Q: What does r²SCAN+rVV10 give for BaAs3(001) surface in C2/m, monoclinic (outermost layer Ba, subsurface As)?
A: The work function φ is 2.20 eV.

Q: What does r²SCAN+rVV10 give for InBaGeF in P4/nmm, tetragonal?
A: The Ba-5d N(EF) per eV per Ba atom is 0.042, the In-5s N(EF) per eV per In atom is 0.076, the In-5p N(EF) per eV per In atom is 0.050, the Ge-4s N(EF) per eV per Ge atom is 0.006, the Ge-4p N(EF) per eV per Ge atom is 0.29 and the F-2p N(EF) per eV per F atom is 0.003.

Task: estimate the r2SCAN result for Ir3Ce2Ge5 in Ibam, orthorhombic.
Answer: electronic DOS at the Fermi energy 0.59 per eV per atom

Task: estimate the r²SCAN with spin–orbit coupling result for Fe5SiB2 in I4/mcm, tetragonal.
Answer: magnetocrystalline anisotropy energy per unit volume -0.64 MJ/m³, magnetic anisotropy energy (MAE) -0.063 meV per magnetic atom and total spin magnetisation (μ₀M_spin) 1.67 T
Experimentally, it has a magnetic anisotropy constant of 0.3 MJ/m³ (roughly, at 300 K, from magnetisation measurements) and a saturation moment per atom of 1.169 μB (tetragonal Cr5B3-type, powder, 10 K, M(H) magnetisation).

Task: estimate the r²SCAN+SOC result for Sn4AgSe5 in I4/m, tetragonal (remark: doubtful: it includes the strain energy of another functional's geometry).
Answer: formation energy per atom -0.36 eV per atom

Q: What does r²SCAN+U+rVV10 give for V3As2O9 in P4bm, tetragonal?
A: The square root of the per-axis mean-square displacement (MSD) of V at 298 K is 0.075 angstrom, the square root of the per-axis mean-square displacement (MSD) of As at 298 K is 0.079 angstrom and the square root of the per-axis mean-square displacement (MSD) of O at 298 K is 0.096 angstrom.

Task: estimate the HSE06 result for Zn_{In}–Mo_{In} in bixbyite In2O3 in Ia-3, cubic (remark: the host may rearrange around Zn_In(+1)).
Answer: association energy for Fermi level at the host's own trapped hole's level (positive = bound) 0.20 eV

Q: What does r2SCAN give for Al3LaSrO7 in Cmm2, orthorhombic (remark: signs depend on the cell's orientation)?
A: The r51 (electronic contribution) is -0.07 pm/V, the r23 (electronic contribution) is 0.06 pm/V, the r33 (electronic contribution) is 0.03 pm/V, the r42 (electronic contribution) is 0.06 pm/V and the r13 (electronic contribution) is -0.07 pm/V.

Task: estimate the r²SCAN+rVV10 result for CuLa2CsSe4(001) surface in Cmcm, orthorhombic (outermost layer CsCuSe, subsurface Se, from the bulk band edges).
Answer: surface ionization energy 4.13 eV

Q: What does HSE06+D3 give for Zr3S2Se4 in R3, rhombohedral (-2% uniaxial strain along [0001])?
A: The calculated Eg is 1.24 eV.

Task: estimate the r2SCAN result for Ti3Mg2O8 in C2/m, monoclinic.
Answer: bulk modulus divided by modulus of rigidity 3.45, longitudinal speed of sound 7.58 km s⁻¹, transverse elastic wave velocity vt 3.47 km s⁻¹, average elastic wave velocity vm 3.91 km s⁻¹, T_Debye 525 K and minimum lattice contribution to the thermal conductivity 1.6 W m-1 K-1

Task: estimate the r2SCAN result for Ba3AgGa in C2/m.
Answer: formation energy per atom -0.26 eV per atom

Task: estimate the r2SCAN result for AlAu3Mg2Gd3 in Amm2, orthorhombic.
Answer: electric field gradient Vzz at Mg 0.28 ×10²¹ V/m², quadrupole asymmetry parameter for magnesium 0.65, magnitude of the Mg quadrupole coupling constant 1.34 MHz, highest-frequency Mg NQR line 0.377 MHz and electric field gradient Vzz at Al -0.44 ×10²¹ V/m²

Task: estimate the r2SCAN result for YPd2Pt in P4/mmm.
Answer: CIELAB lightness L* 79, a* -3, CIELAB b* (+ yellow, − blue) -5 and chroma C* 6

Q: What does revTPSS give for Ag2GeS3 in Cmc2_1, orthorhombic?
A: The lattice parameter a is 11.478 angstrom, the b-axis lattice constant is 7.174 angstrom and the lattice parameter c is 6.449 angstrom.
When it is measured, a = 11.788, b = 7.075, c = 6.343 Å (300 K, synchrotron powder XRD, on the paper's own axes).

Task: estimate the r²SCAN+rVV10 result for MgCaSrSbAs in Cmc2_1, orthorhombic.
Answer: ⟨V_Bader⟩(Sr) 21.5 Å³, ⟨V_Bader⟩(Ca) 14.6 Å³, ⟨V_Bader⟩(Mg) 7.3 Å³, ⟨V_Bader⟩(Sb) 56.1 Å³ and ⟨V_Bader⟩(As) 43.0 Å³

Q: What does r2SCAN give for Ga2Pt7Ca3 in R-3m, rhombohedral?
A: The real part ε1 of the complex permittivity for 633 nm light is -5.6 and the Im(ε) at 633 nm is 21.

Task: estimate the r2SCAN result for H_{i}–H_{i} in MgO.
Answer: charge-state transition level (0/2+) referenced to the VBM 2.61 eV and charge-state transition level (2−/0) referenced to the VBM 5.29 eV

Q: What does r²SCAN+U give for the Fe 2p3/2 core level of Fe3O4 in Imma, orthorhombic?
A: The binding energy relative to the valence band maximum is 710.53 eV.

Q: What does r²SCAN+U give for MnRaO3 in P6_3/mmc, hexagonal?
A: The maximum local spin magnetic moment μ_spin within a sphere is 2.55 Bohr magnetons and the energy difference E_non-AM − EAM between the most stable non-altermagnetic and altermagnetic orders is -1.0 meV per magnetic atom.

Task: estimate the r²SCAN+U result for Ti6Mn2Sr7BaO24 in Amm2, orthorhombic.
Answer: bulk modulus divided by modulus of rigidity 1.53, longitudinal speed of sound 7.93 km s⁻¹, transverse elastic wave velocity vt 4.69 km s⁻¹, average elastic wave velocity vm 5.19 km s⁻¹, T_Debye 679 K and minimum lattice contribution to the thermal conductivity 1.9 W m-1 K-1

Q: What does r2SCAN give for double perovskite RuLa2NaO6?
A: The net magnetization is 0.00 μ_B/atom.

Q: What does r2SCAN give for Ni7Co in Fm-3m, cubic?
A: The bulk modulus K is 217 GPa.

Q: What does r²SCAN+rVV10 give for C28H8F10S4 in P-1, triclinic?
A: The C–H nearest-neighbor distance is 1.08 angstrom, the C–F nearest-neighbor distance is 1.33 angstrom, the dNN(C–C) is 1.38 angstrom and the C–S nearest-neighbor distance is 1.72 angstrom.